DFT results

Na$_4$Sm$_3$BiSe$_8$ in R$\bar{3}$m by r²SCAN+rVV10 → V/N 26.2 Å³/atom
HfRu$_5$Si$_4$ in P4/mmm by HISS → V/N 12.9 Å³/atom
PuAsTe in P4/nmm by SevenNet-l3i5 (machine-learned potential) (remark: doubtful: it relaxed to a cell whose proportions differ from the given one's by over 8%) → V/N 26.5 Å³/atom
sodalite-type Li$_4$Al$_3$Si$_3$O$_{12}$Cl by DFT (r2SCAN) → V/N 13.0 Å³/atom
LuZnAsO in P4/nmm by PET-MAD-S 1.6 (machine-learned potential) → V/N 16.5 Å³/atom
Zn6S3Se2Te in R3m by Stillinger-Weber (force field) → V/N 22.5 Å³/atom
LaVO$_4$ in I4$_1$/a by DFT (r2SCAN) → V/N 13.5 Å³/atom; vs experimental value: LaVO4 (P21/c): volume 13.91 Å³/atom (diffraction)
Ba$_2$La$_2$Se$_5$ in Cmcm by r²SCAN+rVV10 → V/N 33.5 Å³/atom
Y$_2$RuZn$_3$ in R$\bar{3}$m by DFT (r2SCAN) → V/N 18.1 Å³/atom
Na$_6$CdS$_4$ in P6$_3$mc by DFT (r2SCAN) → V/N 22.7 Å³/atom
CuAuAg$_4$ in C2/m by SOGGA → V/N 15.6 Å³/atom
antiperovskite Mg3NAs in Pm-3m, at 5 GPa by DFT (r2SCAN) → V/N 14.1 Å³/atom
Rb$_3$SbSe$_3$ in P2$_1$3 by r²SCAN+rVV10 → V/N 36.7 Å³/atom; vs experimental value: volume 37.37 Å³/atom (diffraction)
Ag$_3$PTe$_2$S$_2$ in Pc by DFT (PBEsol) → V/N 25.2 Å³/atom
AlSn15O32 in Fmmm by B3LYP → V/N 12.2 Å³/atom
Cu$_2$InBS$_4$ in I$\bar{4}$ by B3LYP → V/N 18.6 Å³/atom
ordered Cs$_{0.4}$Li$_{0.6}$I in C2/m, at 6 GPa by DFT (PBEsol) → V/N 29.0 Å³/atom
Al4CN2O in I-42m by hybrid DFT (HSE06) → V/N 10.8 Å³/atom
ordered NaBa$_{0.5}$Sr$_{0.5}$Bi in P$\bar{4}$m2 by DFT (PBEsol) → V/N 39.8 Å³/atom
Ba$_2$ScZrO$_6$ in Fm$\bar{3}$m by DFT (PBEsol) → V/N 14.5 Å³/atom
Ta$_4$RhSn in I422 by HSE12s → V/N 18.1 Å³/atom
GaAl4As3P2 in P21 by hybrid DFT (HSE06) → V/N 21.9 Å³/atom
Ti$_3$Cu$_2$ in I4/mmm, at 4 GPa by PET-OMAD-S (machine-learned potential) → V/N 13.9 Å³/atom
In$_8$SnPb in C2/m, -2.4% biaxial strain in the (010) plane by HSE12s → V/N 27.0 Å³/atom